Computed values

[r²SCAN] MoSiO5 in Cc: volume = 12.8 Å3/atom
[r²SCAN] ScCrTcRu in F-43m, no spin: volume = 14.3 Å3/atom
[r²SCANh] KLi2Rh in Fm-3m: volume = 19.0 Å3/atom
[r²SCAN+rVV10] 1T-lithium titanium disulfide: volume = 15.9 Å3/atom [experiment: volume = 16.03 Å³/atom (diffraction)]